{"formula": "Nb2CAl", "sg": "No. 166", "case": "N(C), 1 of 7 replaced", "xc": "PET-OMat-S (machine-learned potential)", "substitution energy [eV]": -0.73}
{"formula": "MgGaGe", "sg": "No. 129", "xc": "r²SCAN", "share of sunlight that a flat surface absorbs [%]": 31, "plasmonic quality −ε1/ε2 at 800 nm": 0.32, "reflectance at 800 nm [%]": 67, "transmittance of daylight through a film 10 nm thick [%]": 14, "contrast of the reflectance between polarisations at 800 nm [points]": 19}
{"formula": "LiBaInAs2", "sg": "No. 119", "xc": "HSE", "net moment [μB/atom]": 0.00}
{"formula": "LiNiFeO3", "sg": "No. 5", "xc": "r²SCAN+U", "net moment [μB/atom]": 0.00}
{"formula": "NaSbTe2", "sg": "No. 43", "xc": "HSE", "theoretical band gap [eV]": 1.21, "experiment": "NaSbTe2 (alloy, Fm-3m): band gap = 0.47 eV"}
{"formula": "FeCo3Pt", "sg": "No. 8", "xc": "r²SCAN", "theoretical band gap [eV]": 0.00}
{"formula": "antifluorite Na2S", "sg": "Fm-3m", "xc": "HSE06@PBE", "theoretical band gap [eV]": 3.48}
{"formula": "cubic Laves phase ThRu2", "case": "ISPIN = 1", "xc": "r²SCAN+rVV10", "bulk modulus [GPa]": 190}